DFT results

crystal & space group & method & mean atomic volume [Å³/atom] & measured \\
\hline
Hf$_4$NdN$_6$ & Cmcm & r²SCAN & 12.7 & - \\
RhIrHfSc & F-43m & MACE-MPA-0 (machine-learned potential) & 17.2 & - \\
YB$_{12}$ & Fm-3m & r²SCAN & 8.1 & volume 8.11 Å³/atom (diffraction) \\
Nb6Mo5Pt & Immm & r²SCAN & 16.7 & - \\